DFT results

Within MACE-MPA-0 (machine-learned potential), PtMn3 (No. 115) (+1.5% (100) biaxial strain) (remark: doubtful) is found to have a volume of 14 Å³ per atom. Measurements on unstrained PtMn3 (Pm-3m) find a volume of 14.08 Å³/atom (diffraction).
Sc3Si (No. 221) was studied in PBEsol, where its volume equals 19 Å³ per atom.
Within PET-OMat-S (machine-learned potential), CoTaSi (No. 129) is found to have a volume of 16 Å³ per atom.
Ti2ZrSc3N6 (No. 12) was studied in r2SCAN, where its volume equals 11 Å³ per atom.